Computed values

Crystal; Space group; Method; off-diagonal share of the lattice thermal conductivity at 300 K from r2SCAN Boltzmann transport [%]; Ratio of maximum to minimum directional lattice thermal conductivity at 300 K from the Boltzmann transport equation with the r2SCAN functional; Minimum over directions of the lattice thermal conductivity κl at 300 K from r2SCAN Boltzmann transport [W/(m·K)]; r2SCAN BTE mode-averaged phonon linewidth normalized by frequency at 300 K [%]; Average lattice thermal conductivity at 300 K from the Boltzmann transport equation with r2SCAN [W/(m·K)]; Direction-averaged κL (r2SCAN, 300 K, 20 nm grains) [W/(m·K)]; measured
cubic BAs; F-43m; Boltzmann equation in r2SCAN; 0.04; 1.00; 1412.33; 0.03; 1412.33; 24.5; thermal conductivity 2400 W/(m K) (295 K, nanosecond TDTR with no transducer)